NaMgBN₂ (I4̄m2)
functional: SevenNet-l3i5 (machine-learned potential)
remark: without LO-TO splitting
highest phonon wavenumber at q = 0 (without LO–TO splitting): 1671 1/cm

Pb2Se3 (R-3m)
functional: LDA
remark: without LO-TO splitting
highest phonon wavenumber at q = 0 (without LO–TO splitting): 158 1/cm

Ag₄Zn₅ (I4/mmm)
functional: PET-OMat-S (machine-learned potential)
remark: without LO-TO splitting
highest phonon wavenumber at q = 0 (without LO–TO splitting): 164 1/cm

potassium metatantalate (Pm3̄m), shear strain of +3.6% between the [001] and [110] directions
functional: PET-OMat-S (machine-learned potential)
remark: without LO-TO splitting
highest phonon wavenumber at q = 0 (without LO–TO splitting): 523 1/cm
experimental value: unstrained KTaO3 (Pm-3m): highest zone-centre phonon = 546 cm⁻¹ (single crystal, 300 K, hyper-Raman scattering)

InCrO₂ (R3̄m)
functional: r²SCAN
remark: without LO-TO splitting
highest phonon wavenumber at q = 0 (without LO–TO splitting): 612 1/cm

LaAgMgGa4 (P4/mmm)
functional: SOGGA
remark: without LO-TO splitting
highest phonon wavenumber at q = 0 (without LO–TO splitting): 241 1/cm

In₂AlBAs₄ (Amm2), (001) plane strained biaxially by +2.25%, remaining dimensions unchanged
functional: N12
remark: without LO-TO splitting
highest phonon wavenumber at q = 0 (without LO–TO splitting): 498 1/cm

CsCl-type H₄NF, shear strain of +1.5% between the [110] and [001] directions
functional: HSE06
remark: without LO-TO splitting
highest phonon wavenumber at q = 0 (without LO–TO splitting): 3222 1/cm
experimental value: unstrained H4NF (P63mc): highest zone-centre phonon = 2876 cm⁻¹ (powder, Raman spectroscopy)

NaHoNiWO6 (P21)
functional: r2SCAN+U
remark: without LO-TO splitting
highest phonon wavenumber at q = 0 (without LO–TO splitting): 860 1/cm

BaMnPtO₆ (P312)
functional: r²SCAN
remark: without LO-TO splitting
highest phonon wavenumber at q = 0 (without LO–TO splitting): 673 1/cm

CoPtAgAl₃ (I4/mmm)
functional: PET-OMat-S (machine-learned potential)
remark: without LO-TO splitting
highest phonon wavenumber at q = 0 (without LO–TO splitting): 325 1/cm

rock-salt indium monoarsenide (Fm3̄m)
functional: r²SCAN
remark: without LO-TO splitting
highest phonon wavenumber at q = 0 (without LO–TO splitting): 115 1/cm
experimental value: InAs (zinc blende, F-43m): highest zone-centre phonon = 217.3 cm⁻¹ (300 K, Raman)